{"compound": "TiMn₂Co", "space_group": "F4̄3m, #216", "method": "r2SCAN meta-GGA", "energy above hull [meV/atom]": 105, "cohesive energy [eV/atom]": 4.10, "states at Fermi level [per eV per atom]": 0.45, "unenhanced Sommerfeld coefficient [mJ/(mol K²)]": 4.20, "density [g/cm³]": 6.70}
{"compound": "SrAg₃Ga₂", "space_group": "C2/m, #12", "method": "r2SCAN meta-GGA", "energy above hull [meV/atom]": 61, "cohesive energy [eV/atom]": 2.92, "states at Fermi level [per eV per atom]": 0.42, "unenhanced Sommerfeld coefficient [mJ/(mol K²)]": 6.00, "density [g/cm³]": 7.12}
{"compound": "TiPtSi", "space_group": "Pnma, #62", "method": "r2SCAN meta-GGA", "energy above hull [meV/atom]": 0.0, "cohesive energy [eV/atom]": 6.08, "states at Fermi level [per eV per atom]": 0.14, "unenhanced Sommerfeld coefficient [mJ/(mol K²)]": 1.02, "density [g/cm³]": 10.17, "formation energy with spin-orbit coupling [eV/atom]": -1.060}
{"compound": "Ca2CuZn", "space_group": "R3m", "method": "r2SCAN+rVV10", "energy above hull [meV/atom]": 20, "cohesive energy [eV/atom]": 2.70, "states at Fermi level [per eV per atom]": 0.58, "unenhanced Sommerfeld coefficient [mJ/(mol K²)]": 5.52, "density [g/cm³]": 3.17}
{"compound": "Sr₂YPt₄Ge₃", "space_group": "P4̄m2, #115", "method": "r2SCAN meta-GGA", "energy above hull [meV/atom]": 109, "cohesive energy [eV/atom]": 5.14, "states at Fermi level [per eV per atom]": 0.40, "unenhanced Sommerfeld coefficient [mJ/(mol K²)]": 9.5, "density [g/cm³]": 9.95, "formation energy with spin-orbit coupling [eV/atom]": -0.903}
{"compound": "BaCu4Si2", "space_group": "Cmmm", "method": "r2SCAN meta-GGA", "energy above hull [meV/atom]": 79, "cohesive energy [eV/atom]": 4.03, "states at Fermi level [per eV per atom]": 0.39, "unenhanced Sommerfeld coefficient [mJ/(mol K²)]": 6.44, "density [g/cm³]": 5.93}
{"compound": "TaPdGe", "space_group": "P6̄m2, #187", "method": "PBEsol+DMFT", "electronic heat capacity coefficient γ [mJ/(mol K²)]": 5.643}
{"compound": "Ni₄Sn₃Sb", "space_group": "C2/m, #12", "method": "PBEsol+DMFT", "electronic heat capacity coefficient γ [mJ/(mol K²)]": 10.520}
{"compound": "PbEuBr₄", "space_group": "R3̄m, #166", "method": "r2SCAN+rVV10", "energy above hull [meV/atom]": 52, "cohesive energy [eV/atom]": 3.54, "states at Fermi level [per eV per atom]": 0.12, "unenhanced Sommerfeld coefficient [mJ/(mol K²)]": 1.68, "density [g/cm³]": 5.33, "formation energy with spin-orbit coupling [eV/atom]": -1.591}
{"compound": "MgFe₆Ge₄", "space_group": "R3̄m, #166", "system": "(0001) slab, 6.5 Å thick film", "method": "PBEsol+DMFT", "electronic heat capacity coefficient γ [mJ/(mol K²)]": 306.6}
{"compound": "Ho₃Co₂Ge₃", "space_group": "Cmcm, #63", "method": "r2SCAN meta-GGA", "energy above hull [meV/atom]": 0.0, "states at Fermi level [per eV per atom]": 0.32, "unenhanced Sommerfeld coefficient [mJ/(mol K²)]": 6.08, "density [g/cm³]": 9.24, "net moment without 4f moments [μB per formula unit]": 0.00}
{"compound": "ordered In₀.₂Al₀.₈N", "space_group": "I4̄, #82", "measured": "In0.2Al0.8N (alloy, P63mc): electronic permittivity 4.57 (film, in the basal plane, 300 K, spectroscopic ellipsometry)", "method": "DFT (PBEsol)", "lowest optical phonon at the zone centre (negative if imaginary) [cm⁻¹]": 196.4, "mean electronic relative permittivity": 5.180, "mean linear thermal expansion coefficient at 300 K [10⁻⁶/K]": 3.321, "mean Grüneisen parameter at 300 K": 0.784, "heat capacity at constant pressure at 300 K [J/(mol K)]": 32.46, "entropy at 298.15 K [J/(mol K)]": 25.18}
{"compound": "ScBiSe₃", "space_group": "P2₁/m, #11", "method": "DFT (PBEsol)", "lowest optical phonon at the zone centre (negative if imaginary) [cm⁻¹]": 34.33, "mean linear thermal expansion coefficient at 300 K [10⁻⁶/K]": 9.422, "mean Grüneisen parameter at 300 K": 0.415, "heat capacity at constant pressure at 300 K [J/(mol K)]": 120.45, "entropy at 298.15 K [J/(mol K)]": 206.35}
{"compound": "CsCl-type RhIn", "space_group": "Pm3̄m, #221", "method": "PBEsol+DMFT", "electronic heat capacity coefficient γ [mJ/(mol K²)]": 4.508}
{"compound": "GaCrO₃", "space_group": "C2/c, #15", "system": "element: Ga", "method": "harmonic phonons (r2SCAN+U, with PBEsol+U's Born charges)", "ratio of the lowest phonon gap's upper edge to its lower (1 if there is no gap) by r2SCAN+U": 1, "zero-point energy by r2SCAN+U [meV per atom]": 77.0, "vibrational entropy at 298 K by r2SCAN+U [J/(mol K)]": 77.0, "harmonic heat capacity at 298 K by r2SCAN+U [J/(mol K)]": 88.5, "mean frequency of Ga's vibrations by r2SCAN+U [cm⁻¹]": 253, "mean force constant of Ga by r2SCAN+U [N/m]": 361}
{"compound": "TiAg₅", "space_group": "P4/mmm, #123", "method": "PBEsol+DMFT", "electronic heat capacity coefficient γ [mJ/(mol K²)]": 14.802}